In2GaP3 (space group I-4m2, tetragonal) | GGA-PBEsol | density: 4.612 g/cc | average nearest-neighbor distance ⟨d_NN⟩: 2.460 Å | lattice parameter a: 4.046 Å | lattice parameter c: 17.26 Å | P-site bond length averaged over the 4 nearest neighbours: 2.484 Å
AlCrTe2 (space group I-42d, tetragonal) | r2SCAN+rVV10 | highest hole effective mass in any crystal direction: 4.23 mₑ | splitting between the top two valence bands at the VBM: 0.31 eV | smallest vertical gap to the next band up among states near the conduction band edge: 0.22 eV | closest approach in energy of the top valence band to the next lower band around the VBM: 0.00 eV
BiThTe (space group P4/nmm, tetragonal) | r²SCAN | spectral bandwidth of optical hyperbolicity: 0.82 eV | CIE 1976 a,b chroma: 7 | color coordinate L*: 68 | a*: -2 | b*: -7 | minimum plasma frequency over polarization directions: 1.28 eV
Cs3NaTe2 (space group Cmcm, orthorhombic) | GGA-PBEsol | density: 3.89 g/cc
InI (indium(I) iodide) (space group Cmcm, orthorhombic) | HSE | computed minimum direct band gap: 1.81 eV
KNa(CN)2 (space group R-3m, rhombohedral) | r2SCAN+rVV10 | density: 1.67 g/cc | signed distance to the hull of all other phases (positive above): 206 meV per atom | cohesive energy (E_coh): 4.82 eV atom⁻¹
ScAuGe (space group P63mc), -4.5% biaxial strain in the (0001) plane | AM05 | volume per atom: 17.3 Å³ per atom; vs measured: unstrained ScAuGe (P63mc): volume 18.34 Å³/atom (diffraction)
Bi2TaNbO8 (space group C2, monoclinic) | DD-r2SCANH with spin-orbit coupling | energy by which the lowest direct gap exceeds the band gap with the DD-r2SCANH functional: 0.08 eV
SrAuP (space group P63/mmc, hexagonal) | r²SCAN | density: 7.55 g/cc | signed distance to the hull of all other phases (positive above): -106 meV per atom | cohesive energy (E_coh): 3.92 eV atom⁻¹ | total DOS at the Fermi energy: 0.04 per eV per atom
La2Hf3O9 (space group Pmma, orthorhombic) | r²SCAN | density: 7.92 g/cc | cohesive energy (E_coh): 7.53 eV atom⁻¹
SmMnCoSiC (space group C2/m, monoclinic) | r²SCAN (remark: 4f moments left out) | site magnetic moment (max.): 2.45 μB | μ_0M_s: 0.00 T | absolute value of the spin polarization at E_F: 0.0 % | ferromagnetic stabilization energy relative to the lowest competing magnetic order: -30 meV per magnetic atom
W (space group Pm-3n), no spin | GGA-PBE | density: 18.63 g/cc | cohesive energy (E_coh): 8.31 eV atom⁻¹ | total DOS at the Fermi energy: 0.34 per eV per atom; vs measured: W (Im-3m): cohesive energy 200 kcal/mol (0 K); W (β (A15), Pm-3n): density 19 g/cm³
PaVF6 (space group Fm-3m, cubic) | r2SCAN+U | site magnetic moment (max.): 2.26 μB | μ_0M_s: 0.30 T | ferromagnetic stabilization energy relative to the lowest competing magnetic order: 1 meV per magnetic atom
BaAgSF (space group P4/nmm, tetragonal) | HSE | computed minimum direct band gap: 2.50 eV | density: 5.79 g/cc | signed distance to the hull of all other phases (positive above): -10 meV per atom
TlAg3Se2 (space group C2/m, monoclinic) | r2SCAN+rVV10 | electron density-of-states effective mass: 0.48 mₑ | electron effective mass in the lightest direction: 0.20 mₑ | electron effective mass in the heaviest direction: 0.79 mₑ | splitting between the lowest and next conduction bands at the conduction band minimum: 0.42 eV | valence-band DOS effective mass: 2.38 mₑ | hole effective mass in the lightest direction: 0.35 mₑ
Ba2MgTeO6 (space group Fm-3m, cubic) | r2SCAN+rVV10 | highest hole effective mass in any crystal direction: 2.08 mₑ | splitting between the top two valence bands at the VBM: 0.00 eV | minimum vertical separation between the two lowest conduction bands near the CBM: 2.69 eV | closest approach in energy of the top valence band to the next lower band around the VBM: 0.00 eV | absolute CBM offset between spin channels: 0.00 eV | splitting between the spin-up and spin-down valence band maxima: 0.00 eV
CaSnP2Se6 (space group P21, monoclinic) | r2SCAN+rVV10 | magnetic moment per atom: 0.00 μ_B/atom
hcp rubidium | GGA-PBEsol | bulk modulus: 3 GPa; vs measured: Rb (Im-3m): bulk modulus 2.66 GPa (298 K, isothermal)
La4Y2OsCd2 (space group Immm, orthorhombic) | r²SCAN | magnetic moment per atom: 0.00 μ_B/atom
zinc-doped GaAs with a dopant concentration of 10^20.7 cm⁻³, annealed at 550 °C after growth at 1000 °C, an anion share of 0.69 and a hydrogen partial pressure of 10^−1 bar | HSE (33% exact exchange) with charged-cell correction | acceptor ionisation energy: 0.0236 eV
SrP4O11 (space group P1, triclinic) | r²SCAN | volume per atom: 15.1 Å³ per atom
SmPtSb (space group F-43m, cubic) | GGA-PBE (remark: 4f levels left out) | computed bandgap energy: 0.14 eV
Ta (tantalum) (space group Im-3m, cubic) | WC | volume per atom: 17.7 Å³ per atom; vs measured: volume 18.06 Å³/atom (diffraction)
CsNbN2 (space group I-42d, tetragonal) | r2SCAN+rVV10 | enthalpy of formation: -1.06 eV atom⁻¹